Calculated properties

* intermetallic V6Cr5Zn [Immm, orthorhombic]: HSE06 (remark: doubtful: it includes the strain energy of another functional's geometry) formation energy 0.36 eV per atom
* YAuS2 (yttrium gold sulfide) [Pnma, orthorhombic]: HSE06 calculated band gap 3.04 eV
* junction between LaLuO3 and Ba0.5Sr0.5Zr0.75Sn0.25O3, (001) orientation, at the in-plane lattice constant of Ba0.5Sr0.5Zr0.75Sn0.25O3: a dielectric-dependent hybrid + spin-orbit coupling hole barrier from the first layer into the second 0.836 eV, calculated first layer's gap 6.606 eV, calculated second layer's gap 5.932 eV
* Bi2Se [P-3m1]: r2SCAN+rVV10 layer strain when freed -1.5 %, layer spacing in the crystal 24.13 Å, shortest contact between layers 3.57 Å
* CuGa2Se3Br [Cm, monoclinic]: r2SCAN+rVV10 nearest neighbours (Cu–Se) 2.36 Å, nearest neighbours (Ga–Br) 2.36 Å, nearest neighbours (Ga–Se) 2.40 Å
* intermetallic Y4In5Ga2 [P2/m, monoclinic]: r²SCAN nearest neighbours (Ga–Ga) 2.56 Å, nearest neighbours (In–Ga) 2.88 Å, nearest neighbours (Y–Ga) 3.00 Å, nearest neighbours (In–In) 3.10 Å
* InBN2 [P-3m1]: LDA lowest optical phonon at the zone centre (negative if imaginary) -600.5 cm⁻¹
* Cu3N [Pm-3m], +0.75% biaxial strain in the (001) plane: PBEsol lowest optical phonon at the zone centre (negative if imaginary) 90.86 cm⁻¹
* Ta3VB8 (tantalum vanadium boride) [P6/mmm, hexagonal]: r²SCAN states at Fermi level with spin-orbit coupling 0.34 per eV per atom, cohesive energy with spin-orbit coupling 7.09 eV/atom
* FeO (iron oxide) [Pm-3m, cubic]: r2SCAN+U volume 11.0 Å³ per atom; vs experiment: FeO (R-3m): volume 10.07 Å³/atom (8 K, diffraction)
* Sr2HfZrAs4 (strontium hafnium zirconium arsenide) [P2/m, monoclinic]: r²SCAN electrons per atom (filled shells, Hf 5d) 2.7, electrons per atom (filled shells, Zr 4d) 2.7, electrons per atom (filled shells, As 4s) 1.6, band centre from the Fermi level (filled shells, As 4s) -10.48 eV, electrons per atom (filled shells, As 4p) 4.3, band centre from the Fermi level (filled shells, As 4p) -2.41 eV
* Ca4SnSb (calcium tin antimonide) [P4/mmm, tetragonal]: r²SCAN (remark: metallic, and in good metals electrons carry most of the heat) bulk over shear modulus 1.62, longitudinal sound speed 4.50 km/s, transverse sound speed 2.62 km/s, mean sound speed 2.90 km/s, Debye temperature 265 K, minimum lattice thermal conductivity 0.51 W/(m K)
* Bi3ScO7 (bismuth scandium oxide) [C2221, orthorhombic]: r²SCAN states at the Fermi level 0.066 per eV per atom
* La4Zn2N (lanthanum zinc nitride) [C2/m, monoclinic]: r²SCAN electrons per atom (filled shells, La 5d) 2.2, band centre from the Fermi level (filled shells, La 5d) -1.40 eV, electrons per atom (filled shells, La 4f) 0.1, band centre from the Fermi level (filled shells, La 4f) -1.45 eV, electrons per atom (filled shells, Zn 3d) 9.9, band centre from the Fermi level (filled shells, Zn 3d) -7.14 eV
* intermetallic PuIn [P4/mmm, tetragonal]: r²SCAN volume 26.0 Å³ per atom
* Ca2Mn2O5 (calcium manganese oxide) [Ima2, orthorhombic]: r2SCAN+U volume 12.2 Å³ per atom
* NdMgNi4H7 (neodymium magnesium nickel hydride) [F-43m, cubic]: r²SCAN permittivity at 633 nm (ε2) 12
* Ba4PtTi2O10 (barium platinum titanium oxide) [Cmce, orthorhombic], vacancy on the O sublattice, 8f site at (0, 0.23, 0.35): r2SCAN with HSE06 band edges (remark: further charges may be stable) transition level above valence band (+2/+1) 2.30 eV, transition level below conduction band (+2/+1) 1.41 eV, transition level above valence band (+1/0) 2.36 eV, transition level below conduction band (+1/0) 1.35 eV
* CsRb2CoCl5 [I4/mcm]: r2SCAN+U+rVV10 electrons per atom (filled shells, Cs 5p) 6.0, band centre from the valence band top (filled shells, Cs 5p) -6.15 eV, electrons per atom (filled shells, Rb 4p) 6.0, band centre from the valence band top (filled shells, Rb 4p) -8.80 eV, electrons per atom (filled shells, Co 3d) 7.2, band centre from the valence band top (filled shells, Co 3d) -2.85 eV
* Na3LiO4 [Amm2]: SevenNet-0 (machine-learned potential) volume 14.1 Å³ per atom
* LaAcCoAlO6 [F-43m, cubic]: HSE06 bulk modulus in HSE06 213 GPa, shear modulus in HSE06 139 GPa, Young's modulus in HSE06 343 GPa
* CaZnSi2O6 clinopyroxene, Li atom occupying a Ca lattice site: r2SCAN with HSE06 band edges (remark: further charges may be stable) emission width at 300 K (electron capture at charge 0) 0.80 eV
* ZnIn2GeN4 [I-42m, tetragonal]: HSE06 calculated band gap 1.52 eV
* LiAgI2Br6 [P-1, triclinic]: r2SCAN+rVV10 electrons per atom (filled shells, Ag 4d) 9.5, band centre from the valence band top (filled shells, Ag 4d) -4.39 eV, electrons per atom (filled shells, I 5p) 4.8, band centre from the valence band top (filled shells, I 5p) -2.09 eV, electrons per atom (filled shells, Br 4p) 5.3, band centre from the valence band top (filled shells, Br 4p) -2.06 eV